Crystal; Symmetry; Case; Method; Remark; Result; measured
GeCrTe3; R-3; sheet, 2 layers; rev-vdW-DF2; -; cleavage energy 0.33 J/m²; -
RuCu2Al; Fm-3m; -; r²SCAN; -; volume 12.7 Å³ per atom; -
monoclinic iron(III) vanadate; P2/c, no. 13; -; PBE; -; volume 11.3 Å³ per atom; FeVO4 (Cmcm): volume 11.86 Å³/atom (diffraction)
hexagonal hafnium diphosphide; P6/mmm, no. 191; -; PBE; -; "density of states within about 0.2 eV of the Fermi level 0.635 states/eV per atom; mean Fermi velocity 7.342 10⁵ m/s"; -
monoclinic KCr₂Si₂O₈; C2/m, no. 12; -; r²SCAN; the magnetic order is undecided; "largest atomic moment 2.09 μB; magnetisation 0.45 T; size of the spin polarisation at Fermi level 100 %; lead of parallel spins over the best other order 0.0 meV per magnetic atom"; -
B2PSb; R3m; +1.5% uniaxial strain along [0001]; PBE+D3; -; volume 14.9 Å³ per atom; -
tetragonal MgZnO₂; P4/mmm, no. 123; +1.5% shear strain between [001] and [100]; PBE; -; computed smallest direct gap 2.895 eV; MgZnO2 (alloy, P63mc): band gap 4.5 eV (film)
orthorhombic SnSi₂Ge₃; C222, no. 21; +2% biaxial strain in the (001) plane; GLLB-SC; -; computed smallest direct gap 0.571 eV; -
PuB4; P4/mbm; -; PBE; -; volume 10.1 Å³ per atom; volume 10.12 Å³/atom (diffraction)
tetragonal LiAlSiS₄; I4̄, no. 82; -; HSE06; -; "computed least direct gap 4.70 eV; density 2.11 g/cm³; energy above competing phases 18 meV/atom"; -
NaCl-type silver(I) chloride; -; started as P21/m; LDA; -; energy relative to the rocksalt structure 0.04 meV/atom; -
monoclinic CsCu₂F₇; P2/c, no. 13; -; r²SCAN; -; volume 14.1 Å³ per atom; -
monoclinic InZrCl₄F; C2/m, no. 12; -; r²SCAN+rVV10; -; volume 25.0 Å³ per atom; -
hexagonal V₅P₃N; P6₃/mcm, no. 193; -; r²SCAN; -; "largest atomic moment 0.50 μB; magnetisation 0.00 T; size of the spin polarisation at Fermi level 0.0 %; lead of parallel spins over the best other order -5 meV per magnetic atom"; -
orthorhombic MoTcFeB₂; Cmmm, no. 65; -; PBE; -; volume 10.3 Å³ per atom; -
monoclinic KSbS₂; P2₁/c, no. 14; -; r²SCAN+rVV10; -; formation energy -0.84 eV per atom; -